Computed values

rock-salt hafnium nitride (Fm-3m) by SG4 (remark: without LO-TO splitting) -> highest-frequency Γ mode without LO–TO splitting 515 cm^-1
ZrGeTeSe3 (Cmc21) by r2SCAN+rVV10 (remark: without LO-TO splitting) -> highest-frequency Γ mode without LO–TO splitting 275 cm^-1
Cs2V5O13 (I4mm) by r2SCAN+U (remark: without LO-TO splitting) -> highest-frequency Γ mode without LO–TO splitting 1036 cm^-1
LaHfIr2 (P4/mmm) by r²SCAN (remark: without LO-TO splitting) -> highest-frequency Γ mode without LO–TO splitting 175 cm^-1
B5N4P (I-4), +1.6% uniaxial strain along [001] by GGA-PBEsol (remark: without LO-TO splitting) -> highest-frequency Γ mode without LO–TO splitting 1041 cm^-1
In4Ga2P3As3 (P3m1) by GGA-PBEsol (remark: doubtful: differences from other cells or methods may come from unequal k-meshes, smearings or other settings; without LO-TO splitting) -> highest-frequency Γ mode without LO–TO splitting 351 cm^-1
wurtzite BeO (P63mc), +5.4% shear strain between [0001] and [1-100] by GGA-PBEsol (remark: without LO-TO splitting) -> highest-frequency Γ mode without LO–TO splitting 874 cm^-1 [experimental value: unstrained BeO (bromellite, P63mc): highest zone-centre phonon 1097 cm⁻¹ (Raman)]
Ti2AlSi (P4/mmm) by HSE (remark: without LO-TO splitting) -> highest-frequency Γ mode without LO–TO splitting 360 cm^-1
Sr2CuO3 (distrontium cuprate) (Immm) by SevenNet-0 (machine-learned potential) (remark: without LO-TO splitting) -> highest-frequency Γ mode without LO–TO splitting 471 cm^-1
B5PN2Sb2 (I-4m2) by PET-OMAD-S (machine-learned potential) (remark: without LO-TO splitting) -> highest-frequency Γ mode without LO–TO splitting 831 cm^-1
MgRhGa (P-62m) by PET-MAD-S 1.6 (machine-learned potential) (remark: without LO-TO splitting) -> highest-frequency Γ mode without LO–TO splitting 267 cm^-1
V3Mo5 (P4/mmm) by GGA-PBEsol (remark: without LO-TO splitting) -> highest-frequency Γ mode without LO–TO splitting 309 cm^-1
Sr2Rh3Zn (R-3m) by GGA-PBEsol (remark: without LO-TO splitting) -> highest-frequency Γ mode without LO–TO splitting 220 cm^-1
rhombohedral cesium germanium trichloride (R3m) by r2SCAN+rVV10 (remark: without LO-TO splitting) -> highest-frequency Γ mode without LO–TO splitting 228 cm^-1 [experimental value: highest zone-centre phonon 237 cm⁻¹ (powder, unpolarised Raman)]
InAlPAs (Pmm2), uniaxial strain ∥ [001]: +1.5% by GGA-PBEsol (remark: without LO-TO splitting) -> highest-frequency Γ mode without LO–TO splitting 406 cm^-1
2H-tin disulfide (P-3m1) by HSEsol (remark: without LO-TO splitting) -> highest-frequency Γ mode without LO–TO splitting 357 cm^-1 [experimental value: highest zone-centre phonon 339 cm⁻¹ (single crystal, room-temperature far-infrared reflectivity)]
BaSr2Fe2O6 (I4/mmm) by r2SCAN+U (remark: without LO-TO splitting) -> highest-frequency Γ mode without LO–TO splitting 663 cm^-1
HfNbV4 (F-43m) by HSE (remark: without LO-TO splitting) -> highest-frequency Γ mode without LO–TO splitting 240 cm^-1
CsN3 (cesium azide) (R-3m) by LDA (remark: without LO-TO splitting) -> highest-frequency Γ mode without LO–TO splitting 2140 cm^-1 [experimental value: CsN3 (I4/mcm): highest zone-centre phonon 2022 cm⁻¹ (azide antisymmetric stretch (nu3), infrared active)]
wurtzite-stannite MgCu2SiS4, +0.5% equibiaxial strain in (001) by r²SCAN (remark: without LO-TO splitting) -> highest-frequency Γ mode without LO–TO splitting 512 cm^-1
Cu2Cr3HfS8 (Pmna) by r²SCAN (remark: without LO-TO splitting) -> highest-frequency Γ mode without LO–TO splitting 394 cm^-1
ScAgZn2 (Fm-3m) by SevenNet-l3i5 (machine-learned potential) (remark: without LO-TO splitting) -> highest-frequency Γ mode without LO–TO splitting 183 cm^-1
ordered Mg0.75Hg0.25Te (P-43m), uniaxial strain ∥ [001]: +3% by HSE (remark: without LO-TO splitting) -> highest-frequency Γ mode without LO–TO splitting 269 cm^-1
CaZn2N2 (P-3m1) by r²SCAN (remark: without LO-TO splitting) -> highest-frequency Γ mode without LO–TO splitting 463 cm^-1
C10H14O4Pt (P-1), at 1.5 GPa by rVV10 (remark: without LO-TO splitting) -> highest-frequency Γ mode without LO–TO splitting 3129 cm^-1
α-cristobalite silica (P4_12_12) by r²SCAN (remark: without LO-TO splitting) -> highest-frequency Γ mode without LO–TO splitting 1199 cm^-1 [experimental value: highest zone-centre phonon 1196 cm⁻¹ (powder, infrared spectroscopy)]
BaZnO2 (barium zincate) (Cmcm), +1% equibiaxial strain in (010) by GGA-PBEsol (remark: without LO-TO splitting) -> highest-frequency Γ mode without LO–TO splitting 622 cm^-1
Ge3O4 (P2_1/c) by rVV10 (remark: without LO-TO splitting) -> highest-frequency Γ mode without LO–TO splitting 714 cm^-1
SrW2O6 (C2/m) by r2SCAN+U (remark: without LO-TO splitting) -> highest-frequency Γ mode without LO–TO splitting 765 cm^-1
TiFe4Ir (F-43m) by r²SCAN (remark: doubtful; without LO-TO splitting) -> highest-frequency Γ mode without LO–TO splitting 442 cm^-1
K5PS (P4/mmm) by GGA-PBEsol (remark: without LO-TO splitting) -> highest-frequency Γ mode without LO–TO splitting 184 cm^-1
SrAg2Sn3 (P6/mmm) by GGA-PBEsol (remark: without LO-TO splitting) -> highest-frequency Γ mode without LO–TO splitting 165 cm^-1